First-principles data

* Ni$_2$SrGe (Cmcm, no. 63): DFT (r2SCAN) heat of formation -0.4 eV atom⁻¹
* CsAlTiO4 (F-43m): DFT (PBEsol) volume per atom 20 Å³ per atom
* Ru$_2$YSi$_2$ (I4/mmm, no. 139): DFT (PBE) (remark: doubtful: it includes the strain energy of another functional's geometry) heat of formation -0.9 eV atom⁻¹
* MgAl$_2$S$_4$ (magnesium thioaluminate) (I-4, no. 82): DFT (r2SCAN) heat of formation -1.4 eV atom⁻¹
* tetragonal magnesium hydride: PBE0 theoretical lowest direct bandgap 6.529 eV
* YTi$_2$N (P6$_3$/mmc, no. 194): PET-OMat-S (machine-learned potential) frequency of the lowest Γ-point optical mode (negative values denote imaginary frequencies) 32.28 cm-1
* AlTiN (I-4m2, no. 119): PET-OMAD-S (machine-learned potential) frequency of the lowest Γ-point optical mode (negative values denote imaginary frequencies) 220.9 cm-1
* Sn$_2$CsBrCl$_4$ (I4/mcm, no. 140): r²SCAN+rVV10 heat of formation -1.5 eV atom⁻¹
* ordered Ga$_{0.25}$Al$_{0.75}$N (P-4m2, no. 115): DFT (PBEsol) density 4.010 g cm⁻³, average distance from each atom to its closest neighbor 1.901 angstrom, unit-cell parameter a 3.120 angstrom, cell parameter along the c axis 8.795 angstrom, average of the 4 shortest interatomic distances from the N site 1.909 angstrom
* MgTeO$_4$ (Cmmm, no. 65): r²SCAN+rVV10 net magnetic moment μ 0.0 μ_B/atom
* SnAg (P-3m1, no. 164): BLYP average DOS within approximately ±0.2 eV of the Fermi level 0.429 states/eV per atom
* KIO4 (I41/a): DFT (r2SCAN) density 3.71 g cm⁻³, E$_{hull}$ (compound itself excluded from the hull) 78 meV/atom, cohesive energy per atom 3.00 eV atom⁻¹ [expt.: density 3.618 g/cm³ (tetragonal, H0_4)]
* MnLi$_3$Sb$_2$ (Ibam, no. 72): DFT (r2SCAN) maximum on-site magnetic moment 4.02 Bohr magnetons, spontaneous magnetization 0.37 T, abs(P(E$_F$)) 100 %, min(E$_{non}$-FM) − E$_{FM}$ 33 meV per magnetic atom
* alpha-magnesium antimonide: SevenNet-l3i5+D3(BJ) (machine-learned potential) heat of formation -0.3 eV atom⁻¹ [expt.: formation enthalpy -300.1 kJ/mol]
* TaTiCN (P4/mmm, no. 123): WC average DOS within approximately ±0.2 eV of the Fermi level 0.338 states/eV per atom, average Fermi velocity 8.037 10⁵ m/s
* K$_2$Se$_3$ (potassium triselenide) (Cmc2$_1$, no. 36): r²SCAN+rVV10 net magnetic moment μ 0.0 μ_B/atom
* CsCl-type HgLu: DFT (r2SCAN) lowest principal value of ρ$_e$-ph at 300 K from the r2SCAN functional 20.25 uOhm cm, resistivity ratio of the least conductive to the most conductive direction at the r2SCAN level 1, electron-phonon resistivity at 77 K in the Ziman approximation 4.58 uOhm cm, phonon-limited (1/ρ)(dρ/dT) at T = 300 K from r2SCAN 0.34 % per K, Drude mean free time of electrons at 300 K from the r2SCAN functional 7.9 fs, r2SCAN plasma frequency 5.53 eV
* SiO$_2$ (silica) (Cc, no. 9): DFT (r2SCAN) heat of formation -3.1 eV atom⁻¹ [expt.: formation enthalpy -907.4 kJ/mol, or -3.135 eV/atom (298.15 K, assessed thermochemical data)]
* InGaZnO4 (R3m), (11-20) surface, 6.6 Å film: DFT (PBEsol) γ$_{surf}$ 1.1 J/m2
* Sr$_3$P$_{14}$ (P2$_1$/c, no. 14): hybrid DFT (HSE06) theoretical E$_{gap}$ 2.5 eV
* CsCl-type InY, (110) surface plane: DFT (r2SCAN) γ$_{surf}$ 0.9 J/m2
* PtPd$_2$Cu$_3$Tl$_2$O$_8$ (C2/c, no. 15): r²SCAN+rVV10 density 8.98 g cm⁻³, E$_{hull}$ (compound itself excluded from the hull) 35 meV/atom, cohesive energy per atom 4.18 eV atom⁻¹
* rutile tin dioxide (P4$_2$/mnm, no. 136), +3% biaxial strain in the (001) plane: GW (G0W0 from PBE) theoretical lowest direct bandgap 2.081 eV [expt.: unstrained SnO2 (P42/mnm): band gap 3.6 eV (bulk)]
* SrSc2ThO6 (P4/mmm): DFT (r2SCAN) volume per atom 13 Å³ per atom